Calculated properties

According to r2SCAN+rVV10 shifted to the HSE06 gap, AuAlTe2 (I-42m) has a calculated absorption onset relative to the band gap of 0.57 eV, a photon energy at which the direct absorption coefficient reaches 10 μm⁻¹ of 2.69 eV, a direct optical absorption coefficient α at λ = 589 nm of 0.060 per μm and an ideal solar conversion efficiency of a 0.5 micron thick PV cell without phonon-assisted absorption of 11.3 %.
According to r²SCAN, spinel MgIn2Se4 has a minimum optical phonon frequency ω_min at the Γ point (imaginary modes negative) of 43.01 1/cm.
According to HSE, luzonite-type In3GaAs4 (P-43m) has a mean atomic volume of 27 Å3/atom.
At the SevenNet-0 (machine-learned potential) level, SrZn2O3 (Immm) shows a heat of formation of -1.9 eV per atom.
At the GGA-PBEsol level, HfO2 (P42/nmc) (+1.5% uniaxial strain along [001]) shows a mean atomic volume of 11 Å3/atom. As measured, unstrained HfO2 (P21/c) has a volume of 11.53 Å³/atom (diffraction).
At the r2SCAN+U level, Li5WBr8 (Cmmm) shows a mh* (∥ a) of 25 m₀.
According to r²SCAN, Ti5V (P-62m) (remark: doubtful: a missing or small moment may come from starting with too little spin, or none) has a cell length a of 5.017 Å, a c-axis lattice parameter of 4.591 Å, a ρ_calc of 4.818 g cm⁻³, a mean distance to the closest neighbouring atom of 2.805 Å and a V–neighbour distance averaged over the 12 closest atoms of 2.847 Å.
According to r2SCAN with HSE06 band edges, a vacancy on the ruthenium sublattice (VRu) in RuAsP (Pmn21) (Δμ at the growth limit of lowest defect ΔHf) (remark: further charges may be stable) has an energy of defect formation with the Fermi level at the gap centre of 3.02 eV.
According to PET-OMat-S (machine-learned potential), AgAuZnSiTe4 (I-4) has a mean atomic volume of 31 Å3/atom.
At the r2SCAN+U level, Ac5Mo2O12 (C2/m) shows a ⟨q_Bader⟩(Ac) of 2.28 e, a ⟨q_Bader⟩(Mo) of 2.44 e and a ⟨q_Bader⟩(O) of -1.36 e.
According to r2SCAN+rVV10 with HSE06 band edges, P-3m1 Ba3MgNb2O9(11-20) on F-43m InP(110) has a valence-band offset (film minus the substrate) of -2.74 eV and a conduction-band offset (film minus the substrate) of 0.13 eV.
According to r2SCAN+rVV10 with HSE06 band edges, a substitutional oxygen impurity at the arsenic site (OAs) in Ba3As14 (P21/c) (4e site, x = 0.39, y = 0.56, z = 0.82, in the growth limit that most favours the defect) has a formation energy in the +1 charge state with the Fermi level at the valence band maximum of 0.87 eV, a formation energy in the 0 charge state with the Fermi level at the valence band maximum of 1.61 eV and a formation energy in the -1 charge state with the Fermi level at the valence band maximum of 2.46 eV.
At the r2SCAN+rVV10 level, C6H6S6 (P21/c) shows an E above hull of 220 meV atom⁻¹, a cohesive energy (E_coh) of 4.26 eV per atom and a ρ_calc of 1.89 g cm⁻³.
At the r²SCAN level, LiSr2RuO6 (P21/c) shows a ⟨q_Bader⟩(Li) of 0.90 e, a ⟨q_Bader⟩(Sr) of 1.65 e, a ⟨q_Bader⟩(Ru) of 2.35 e and a ⟨q_Bader⟩(O) of -1.09 e.
According to r2SCAN+rVV10, the Fe(110)/niobium monoxide-structured NbO(110) interface has a work of separation (WoS) of 3.47 J m-2, a metal–substrate work of adhesion Wa (not exceeding 2σ_metal) of 3.47 J m-2, an equilibrium contact angle of 77 deg and an interface distance d_int of 1.84 Å.
At the r2SCAN shifted to the HSE06 gap with spin–orbit coupling level, NaSbI4 (C2/m) shows a calculated absorption onset relative to the band gap of 0.17 eV, a photon energy at which the direct absorption coefficient reaches 10 μm⁻¹ of 2.31 eV, a direct optical absorption coefficient α at λ = 589 nm of 3.6 per μm and an ideal solar conversion efficiency of a 0.5 micron thick PV cell without phonon-assisted absorption of 22.5 %.